Calculated properties

Calculations on orthorhombic RbSrCuF6 in Imma, No. 74 with DFT-r2SCAN yield an energy separation to the next valence band of the same spin of 0.35 eV.
Calculations on triclinic CaRuO4 in P-1, No. 2 with DFT-r2SCAN yield a B/G of 2.07, a longitudinal acoustic velocity of 5.56 km/s, a shear wave velocity of 3.02 km/s, a Debye-averaged speed of sound of 3.37 km/s, a Debye temperature of 429 K and a minimum lattice thermal conductivity κ_min of 1.2 W/mK.
Calculations on orthorhombic Mg3MoN4 in Pmn2_1, No. 31 with DFT-r2SCAN yield an RMS atomic displacement (Mg, a axis, 298 K) of 0.074 Å, a r.m.s. amplitude of vibration of magnesium parallel to the b axis at 298 K of 0.074 Å, a u_rms of Mg along c at 298 K of 0.084 Å, an RMS atomic displacement (Mo, a axis, 298 K) of 0.055 Å, a r.m.s. amplitude of vibration of molybdenum parallel to the b axis at 298 K of 0.055 Å and a u_rms of Mo along c at 298 K of 0.062 Å.
Calculations on electron carriers in monoclinic BaO2 (barium peroxide) in C2/c, No. 15 with HSE06+SOC yield a (S²σ/τ)_max at T = 300 K of 9.5 ×10¹⁰ W/(m K² s), a (S²σ/τ)_max at T = 600 K of 29 ×10¹⁰ W/(m K² s) and a (S²σ/τ)_max at T = 900 K of 58 ×10¹⁰ W/(m K² s).
Calculations on tetragonal ordered Zr0.5Ti0.5NiCuAl (101) in P-4m2, No. 115 (terminated by half a layer of Cu, with ZrTi beneath) with DFT-r2SCAN yield a work function of 3.2 eV.
Calculations on monoclinic LaScTcO6 in C2, No. 5 with DFT-r2SCAN yield a Nv at 300 K of 8e+20 cm^-3, an energy separation to the next valence band of the same spin of 0.03 eV and a ΔE to VB top of opposite spin of 1.57 eV.
With DFT-PBEsol, we obtain for fct CoPt (under uniaxial strain of -1% in the [001] direction) a N(E) within ~0.2 eV of EF of 1.114 states/eV per atom, a mean magnitude of the group velocity on the Fermi surface of 3.912 10⁵ m/s, a spin polarization near the Fermi level of -61.43 %, a largest atomic spin magnetic moment of 1.861 μB, an E_strained − E_unstrained of 1.025 meV atom⁻¹ and a σ (uniaxial, tension positive) of -2.374 GPa. When CoPt (P4/mmm) is measured, the ordered moment is 1.7 μB (for Co, on a powder).
Calculations on Fm-3m Pd(110) on top of Cmcm LaRh(010) with r2SCAN+rVV10 yield an interface separation energy of 3.66 J m⁻², a shortest nearest-neighbour distance across the interface of 2.71 Å and a work function difference (Pd minus LaRh) of 1.98 eV.
With r2SCAN+U+rVV10 shifted to the HSE06 gap, we obtain for triclinic FeSb2F8 in P-1, No. 2 a refractive index at 589 nm in a direction 7° from the a axis of 1.68, a n(589 nm, E nearly ⊥ ac) of 1.75 and a n(589 nm) at 20° from c of 1.76.
With DFT-PBEsol, we obtain for rutile SnO2 in P42/mnm (-4.5% uniaxial strain along [110]) a lowest zone-centre optic mode frequency (negative when imaginary) of 60.87 cm^-1, a directionally averaged lattice thermal conductivity κL at 300 K of 29.39 W/mK, a basal-plane (⊥ c) lattice thermal conductivity at T = 300 K of 26.21 W/mK, a κph ∥ c at 300 K of 35.75 W/mK and a mean κ_lat of the monoisotopic crystal at T = 300 K of 30.52 W/mK. Experiment gives unstrained SnO2 (P42/mnm) a thermal conductivity of 0.295 W/(cm K) (ceramic, 338.2 K, 98 wt% SnO2, bulk density 6.5 g/cm3). Experiment gives unstrained SnO2 (rutile, P42/mnm) a thermal conductivity of 55 W/(m K) (in the basal plane). Experiment gives unstrained SnO2 (tetragonal, P42/mnm) a thermal conductivity of 51.4 W/(m K) (single crystal, along c, 298 K, laser flash).
With r2SCAN+rVV10, we obtain for monoclinic Y6Bi5Se in C2/m, No. 12 an enthalpy of formation of -1.3 eV/atom.
Calculations on cubic MnRh2Se4 in Fd-3m, No. 227 (temp. 300 K) with DFT-r2SCAN yield a phonon frequency below which 50% of the heat is carried of 46 cm^-1 and a phonon frequency below which 90% of the heat is carried of 126 cm^-1.
With HSE06+SOC, we obtain for holes in Sr3W2O9 in R-3c a thermopower S with 1e+18 carriers/cm³ at 300 K of 620 μV/K, a thermopower S with 1e+19 carriers/cm³ at 300 K of 422 μV/K, a thermopower S with 1e+20 carriers/cm³ at 300 K of 232 μV/K and a thermopower S with 1e+21 carriers/cm³ at 300 K of 68 μV/K.
Calculations on rhombohedral ordered Na1.5Li1.5VF6 in R-3c, No. 167 with r2SCAN+U yield a fully spin-polarised energy range at the top of the valence band of 3.53 eV and a width of the fully spin-polarized energy window above the CBM of 1.24 eV.
Calculations on monoclinic YbTaO4 (ytterbium tantalate) in P2/c, No. 13 (temp. 300 K) with DFT-r2SCAN yield a phonon frequency below which 50% of the heat is carried of 65 cm^-1 and a phonon frequency below which 90% of the heat is carried of 307 cm^-1.
With r2SCAN+U, we obtain for orthorhombic LiAgPuO4 in Imma, No. 74 an enthalpy of formation of -2.0 eV/atom.
With r2SCAN+rVV10, we obtain for monoclinic ordered Y2Te0.5Se2.5 in C2/m, No. 12 (temp. 600 K) a median vg of heat-carrying phonons along the direction of lowest κ of 1.1 km/s and a median lifetime of heat-carrying phonons along the direction of lowest thermal conductivity of 5.0 ps.
With r2SCAN+U+rVV10, we obtain for monoclinic CuAu2InO6 in C2/c, No. 15 a magnitude of the In quadrupole coupling constant of 362 MHz and a highest zero-field quadrupole resonance frequency of the In nuclei of 60.0 MHz.
With DFT-r2SCAN, we obtain for Ce3CrN6 in Cmc21 a minimum Cr–N interatomic distance of 1.71 Å and a minimum Ce–N interatomic distance of 2.20 Å.
Calculations on trigonal LaCeCu2Ge2 in P-3m1, No. 164 with DFT-r2SCAN yield a Ge 4p PDOS at EF (states/eV/Ge atom) of 0.094.
With G0W0+BSE, we obtain for monoclinic CsBr2 in C2/m, No. 12 an electron–hole binding energy of the lowest direct excitonic state of 1.730 eV.
Calculations on trigonal NaHgInBr6 in P312, No. 149 with DFT-r2SCAN (remark: without LO-TO splitting) yield a highest optical phonon frequency at Γ of 176 cm^-1.
With r2SCAN+rVV10, we obtain for Zr0.32Si0.17Te0.51O2 glass (remark: a learned potential made the glass) an average Born effective charge of O of -2.20 e, an average Born effective charge of Si of 3.79 e, an average Born effective charge of Te of 4.09 e and an average Born effective charge of Zr of 5.18 e.
Calculations on electron carriers in rhombohedral MgHfN2 in R-3m, No. 166 with HSE06+SOC yield a thermopower S with 1e+18 carriers/cm³ at 600 K of -576 μV/K, a thermopower S with 1e+19 carriers/cm³ at 600 K of -379 μV/K, a thermopower S with 1e+20 carriers/cm³ at 600 K of -191 μV/K and a thermopower S with 1e+21 carriers/cm³ at 600 K of -58 μV/K.
With r2SCAN+rVV10, we obtain for Fd-3m TiW(110) [bcc (110)] on top of P-4m2 CdZnTe2(100) [zincblende (110)] (remark: this method failed a lab check: work of separation) an interface separation energy of 2.18 J m⁻².
With DFT-HSE06, we obtain for As in place of Ge at the interface of NiGe(212) on Ge(001) (1.55×10¹⁴ per cm²) (remark: the contact is strongly strained; the reference site may not be converged; an idealized interface; the same calculation in r2SCAN failed its lab check) a segregation energy from bulk Ge of -0.93 eV, an impurity segregation energy (interface minus bulk NiGe) of -0.27 eV and a transfer energy from bulk Ge to bulk NiGe of -0.66 eV.
Calculations on C8H14B2F8N2 in P21/c with DFT-HSE06 yield a calculated direct band gap of 4.59 eV and a calculated band-gap energy (incl. SOC) of 4.59 eV.
Calculations on tetragonal V3Mn2Ru in P4/mmm, No. 123 with DFT-r2SCAN (remark: metallic, and in good metals electrons carry most of the heat) yield a B/G of 1.25, a longitudinal acoustic velocity of 5.68 km/s, a shear wave velocity of 3.53 km/s, a Debye-averaged speed of sound of 3.89 km/s, a Debye temperature of 488 K and a minimum lattice thermal conductivity κ_min of 1.3 W/mK.
Calculations on rhombohedral SrAl2O(BO3)2 in R32, No. 155 with DFT-r2SCAN yield a minimum B–O interatomic distance of 1.37 Å, a minimum Al–O interatomic distance of 1.68 Å and a minimum Sr–O interatomic distance of 2.55 Å.
With DFT-r2SCAN, we obtain for cubic ordered Cd0.75Hg0.25Se in P-43m, No. 215 a mean atomic volume of 29 Å^3/atom.
With DFT-r2SCAN, we obtain for tetragonal Fe4Al2C in I4_1/amd, No. 141 a main component Vzz of the EFG tensor at Al of -1.50 ×10²¹ V/m², a quadrupole asymmetry parameter for aluminum of 0.07, a magnitude of the Al quadrupole coupling constant of 5.32 MHz, a highest zero-field quadrupole resonance frequency of the Al nuclei of 1.60 MHz, a main component Vzz of the EFG tensor at C of -0.17 ×10²¹ V/m² and a quadrupole asymmetry parameter for carbon of 0.73.
Calculations on electron carriers in orthorhombic InTaO4 (indium tantalate) in Cmmm, No. 65 with HSE06+SOC yield a thermopower S with 1e+18 carriers/cm³ at 600 K of -561 μV/K, a thermopower S with 1e+19 carriers/cm³ at 600 K of -365 μV/K, a thermopower S with 1e+20 carriers/cm³ at 600 K of -183 μV/K and a thermopower S with 1e+21 carriers/cm³ at 600 K of -79 μV/K.